Simulation summary

r²SCAN predicts that HgSrO2 (R-3m, no. 166) has an electrons per atom (filled shells, Hg 5d) of 9.6, a band centre from the valence band top (filled shells, Hg 5d) of -6.11 eV, an electrons per atom (filled shells, O 2p) of 5.2 and a band centre from the valence band top (filled shells, O 2p) of -1.43 eV. r²SCAN+rVV10 gives NpHF6 (C2/m, no. 12) a volume of 13.2 Å³/atom. LDA gives VHf3C4 (Pm-3m, no. 221) a volume of 11.1 Å³/atom. r²SCAN predicts that Na5Ti2Si2O9(PO4) (P-1) has an electrons per atom (filled shells, Ti 3d) of 1.9, a band centre from the valence band top (filled shells, Ti 3d) of -3.56 eV, an electrons per atom (filled shells, Si 3p) of 0.9, a band centre from the valence band top (filled shells, Si 3p) of -4.62 eV, an electrons per atom (filled shells, P 3p) of 1.1 and a band centre from the valence band top (filled shells, P 3p) of -4.49 eV. r²SCAN+rVV10 predicts that a cubic HfN(100)/tetragonal TiAl3(001) stack has a work of separation of 2.56 J/m², a shortest distance across of 2.29 Å and a contact potential of -2.17 eV. r²SCAN gives CaCo2Si2 (I4/mmm) a superconducting temperature at other mu star (0.10) of 0.00 K and a superconducting temperature at other mu star (0.16) of 0.00 K. r²SCAN gives AgSbH6 (P4/mmm, no. 123) (ordered P4/mmm structure with 67% unlike-atom pairs) a density of states within about 0.4 eV of the Fermi level of 0.133 states/eV per atom and an energy relative to the Fm-3m order of 36.60 meV/atom. r²SCAN+rVV10 predicts that NH4AlCl4 (I41/a, no. 88) has an electron density of states mass of 0.43 m_e, an effective density of conduction states at 300 K of 7.2e+18 per cm³, a distance to the next conduction band of 1.76 eV, a hole mass of 8.2 m_e, a hole density of states mass of 14 m_e and an effective density of valence states at 300 K of 1.3e+21 per cm³. r²SCAN predicts that Zr2Mn3Ga (R-3m) has a largest spin moment within a sphere of 3.46 μB. r²SCAN gives θ-Al13Fe4 a shear modulus of 85 GPa and a Young's modulus of 207 GPa. revTPSS predicts that hcp Sc has an isotropic shear modulus of 33.8 GPa, an isotropic Young's modulus of 84.6 GPa, an isotropic Poisson's ratio of 0.253, an elastic constant C11 of 107 GPa, an elastic constant C12 of 40.5 GPa and an elastic constant C13 of 28.5 GPa. Experiment gives it a shear modulus of 29.1 GPa (hexagonal), a Young's modulus of 75.2 GPa (α, hcp, 300 K), a Poisson's ratio of 0.279 (hcp, α, 298 K), a C11 of 99.3 GPa (α, hcp, 300 K), a C12 of 44.8 GPa (single crystal, 300 K) and a C13 of 29.4 GPa (hcp, single crystal, 298 K). r²SCAN gives SrRuSbO6 (P312) (at 600 K) a median speed (heat carriers along the worst direction) of 1.7 km/s and a median lifetime (heat carriers along the worst direction) of 6.4 ps. r²SCAN+U predicts that Ti3Gd2Na2O10 (I4/mmm, no. 139) has a magnetic moment of 0.00 μB/atom. r²SCAN predicts that Mn4Ti3P4 (Immm, no. 71) has a plasma frequency of 2.42 eV, a rms Fermi velocity of 2.28 ×10⁵ m/s, a resistivity times mean free path of 20.4 ×10⁻¹⁶ Ω m², a lowest plasma frequency of 2.16 eV, a highest plasma frequency of 2.72 eV and a resistivity times mean free path along best axis of 16.6 ×10⁻¹⁶ Ω m². r²SCAN gives Ca2Pd4As3P (P-4m2) a reflectance (450 nm) of 29 %, a reflectance (550 nm) of 56 %, a reflectance (633 nm) of 66 % and a reflectance (650 nm) of 68 %. r²SCAN predicts that the (111) ε-CoSi surface (terminated by Si over 3 Co) has a work function of 5.07 eV. When CoSi (P213) is measured, the work function is 4.87 eV (polycrystal).